When Fe2IrPd2Pt2 [C2/m, No. 12] is calculated with r²SCAN, the computed band gap with SOC is 0.00 eV.
When LaIn2Sb [P4/mmm, No. 123] is calculated with r²SCAN+rVV10 (remark: metallic, and in good metals electrons carry most of the heat), the bulk modulus divided by modulus of rigidity is 2.33, the longitudinal acoustic velocity is 3.46 km s⁻¹, the transverse wave speed c_T is 1.81 km s⁻¹, the average sound velocity is 2.03 km s⁻¹, the Debye characteristic temperature is 201 K and the lower limit of lattice thermal conductivity is 0.44 W/m-K.
We ran r²SCAN on La3SbN2 [Pmmn, No. 59] and found that its rms displacement of N along the a axis at 298 K is 0.096 Å, its √⟨u_b²⟩ of N at 298 K is 0.089 Å and its r.m.s. amplitude of thermal vibration of N along the c-axis at T = 298 K is 0.105 Å.
We ran PBEsol on Y4GeS3 [R-3m, No. 166] and found that its magnetic moment per atom is 0.0 μ_B/atom.
When Hf10CrSb5 [I422, No. 97] is calculated with r²SCAN, the magnetic moment per atom is 0.0 μ_B/atom.
When C18H20N4O4 [P1, No. 1] is calculated with HSE06, the computed energy band gap is 2.9 eV.
When Rb9Mg3H14F [I4/mcm, No. 140] is calculated with r²SCAN, the ΔE_f is -0.5 eV/atom.
When FeCoNi2 [Cmmm, No. 65] is calculated with r²SCAN, the Im ε_inter at ħω = 0.5 eV is 24, the Im ε_inter at ħω = 0.75 eV is 29, the Im ε_inter at ħω = 1 eV is 31, the Im ε_inter at ħω = 1.25 eV is 29, the Im ε_inter at ħω = 1.5 eV is 28 and the Im ε_inter at ħω = 2 eV is 25.
We ran r²SCAN+rVV10 on a-IZO (Zn:In = 70:30) (remark: a learned potential made the glass; this method failed its lab check; its conductivities tend to be low) and found that its vibrational thermal conductivity at 100 K in the Allen–Feldman model is 0.465 W/m-K, its vibrational thermal conductivity at 150 K in the Allen–Feldman model is 0.594 W/m-K, its vibrational thermal conductivity at 200 K in the Allen–Feldman model is 0.680 W/m-K, its vibrational thermal conductivity at 250 K in the Allen–Feldman model is 0.737 W/m-K, its vibrational thermal conductivity at 400 K in the Allen–Feldman model is 0.821 W/m-K and its vibrational thermal conductivity at 500 K in the Allen–Feldman model is 0.845 W/m-K.
We ran HSE06 on BaBiF5 [C2/c, No. 15] and found that its computed energy band gap is 5.9 eV.
We ran r²SCAN on Lu5Ge3O [P6_3/mcm, No. 193] and found that its average QTAIM charge of Lu is 1.55 e, its average QTAIM charge of Ge is -2.08 e and its average QTAIM charge of O is -1.50 e.
We ran r²SCAN+rVV10 on C5H3CoN8NaO2 [C2/c, No. 15] and found that its 3d orbital population per Co atom (occupied states) is 7.3, its occupied Co 3d band center relative to the valence band maximum is -2.05 eV, its 2p orbital population per C atom (occupied states) is 2.2, its occupied C 2p band center relative to the valence band maximum is -6.20 eV, its 2p orbital population per O atom (occupied states) is 4.8 and its occupied O 2p band center relative to the valence band maximum is -4.48 eV.
When Cs2HfBr5I [I4mm] (-2% biaxial strain in the (110) plane) is calculated with HLE17 (remark: doubtful), the hole conductivity effective mass (directional harmonic mean) is 1.305 m₀.
When FeV2Se4 [Cm, No. 8] is calculated with r²SCAN+U and HSE06, the ε(0) is 19.
When electrons in Bi2O3 [P21/c] is calculated with HSE06+SOC, the maximum S²σ/τ at room temperature is 8.4 ×10¹⁰ W/(m K² s), the maximum S²σ/τ at 600 K is 14 ×10¹⁰ W/(m K² s) and the maximum S²σ/τ at 900 K is 17 ×10¹⁰ W/(m K² s).
When Mg2Rh4InGe [P4/mmm, No. 123] is calculated with r²SCAN, the unscreened free-carrier plasma energy ħω_p is 4.39 eV, the lowest bare plasma energy over all polarisations is 4.12 eV, the energy of the lowest plasmon mode is 17.80 eV, the absorptance averaged over the solar spectrum in the opaque limit is 46 %, the daylight transmission at 10 nm thickness is 25 % and the width of the hyperbolic region is 0.00 eV.
We ran r²SCAN+U on Li2MnF6 (lithium hexafluoromanganate(IV)) [P-3m1, No. 164] and found that its ω_max is 713 cm⁻¹, its ω_LO,max at Γ is 707 cm⁻¹, its mean vibrational frequency is 337 cm⁻¹, its Θ_D from the first moment of the phonon DOS is 646 K, its max. phononic bandgap width is 22 cm⁻¹ and its zero-point energy (ZPE) is 62.6 meV/atom.
When Ca2YHfBi4 [P2/m, No. 10] is calculated with r²SCAN+rVV10, the minimum hafnium–bismuth bond distance d_min is 3.00 Å, the minimum yttrium–bismuth bond distance d_min is 3.11 Å and the minimum calcium–bismuth bond distance d_min is 3.16 Å.
When ZrVO4F [C2/m] is calculated with r²SCAN, the phonon contribution to the Helmholtz free energy (T = 50 K) is 71 meV/atom, the phonon contribution to the Helmholtz free energy (T = 100 K) is 69 meV/atom, the phonon contribution to the Helmholtz free energy (T = 200 K) is 60 meV/atom, the phonon contribution to the Helmholtz free energy (T = 298 K) is 44 meV/atom, the phonon contribution to the Helmholtz free energy (T = 600 K) is -43 meV/atom and the phonon contribution to the Helmholtz free energy (T = 1000 K) is -211 meV/atom.
When wurtzite boron phosphide [P6_3mc, No. 186] is calculated with r²SCAN, the mean κ_lat (T = 300 K) is 402.4 W/m-K, the κ_ph(300 K) perpendicular to the c axis is 425.5 W/m-K, the phonon thermal conductivity along the c-axis at room temperature is 356.1 W/m-K and the mean κ_lat of the monoisotopic crystal at room temperature is 436.6 W/m-K. Measurements on BP (F-43m) find a thermal conductivity of 350 W/(m K) (300 K) and a thermal conductivity of 540 W/(m K). Measurements on BP (zincblende, F-43m) find a thermal conductivity of 4.6 W/(cm K).
When Ca4MgTe5 [R-3m, No. 166] (P = 1.5 GPa) is calculated with WC, the computed lowest direct bandgap is 2.529 eV.
We ran r²SCAN on La2YRh [Cmcm, No. 63] and found that its ω_p is 2.70 eV, its √⟨v_F²⟩ is 2.98 ×10⁵ m/s, its ρ_0 × λ is 21.6 ×10⁻¹⁶ Ω m², its minimum plasma frequency is 2.08 eV, its ω_p,max is 3.42 eV and its ρλ product along the best axis is 14.3 ×10⁻¹⁶ Ω m².
We ran r²SCAN+D3(BJ) on CaSc2O4 (calcium scandate) [Fd-3m, No. 227] and found that its CBM effective mass is 0.87 m₀.
When SrSnH6 [R-3] is calculated with HSE06, the E_onset (α = 10 μm⁻¹) is 3.884 eV, the reflectance (589 nm) is 14.94 %, the n at 589 nm is 2.260, the extinction coefficient κ (λ = 589 nm) is 0.000, the n at 193 nm is 2.567 and the extinction coefficient κ (λ = 193 nm) is 1.417.